DFT results

Formula, Space group, Theory, Remark, ΔEf [eV atom⁻¹], experiment
tetragonal ScZr2, I4/mmm, LDA, doubtful: it includes the strain energy of another functional's geometry, 0.1, -
Ti3NbNi2, Fmm2, r2SCAN+rVV10, -, -0.3, -
tetragonal ordered Hf0.25Ti0.75O2, P-4m2, r2SCAN+U, -, -3.4, -
cotunnite (PbCl2), Pnma, BEEF-vdW, -, -1.3, formation enthalpy -359 kJ/mol (standard enthalpy quoted from a thermochemical table)
Sc6Ru2Li3Ag, I4mm, PET-OMat-S (machine-learned potential), -, -0.2, -
hexagonal V2PtC, P6_3/mmc, r2SCAN, -, -0.6, -
tetragonal Ni5CuSi4, P4/mmm, vdW-DF-cx, doubtful: it includes the strain energy of another functional's geometry, -0.3, -
orthorhombic La2MnSbO7, Imma, r2SCAN+U, -, -2.8, -
trigonal TiNb2AlC2, P3m1, TM, doubtful: it includes the strain energy of another functional's geometry, -0.7, -
tetragonal NbW4Co5, P4/mmm, LDA, -, 0.1, -
triclinic CuSbS2, P-1, r2SCAN+rVV10, -, -0.2, "CuSbS2 (Pnma): formation enthalpy -119 kJ/mol (298 K, EMF)"
trigonal NaLiReF6, P-31c, r2SCAN, -, -2.7, -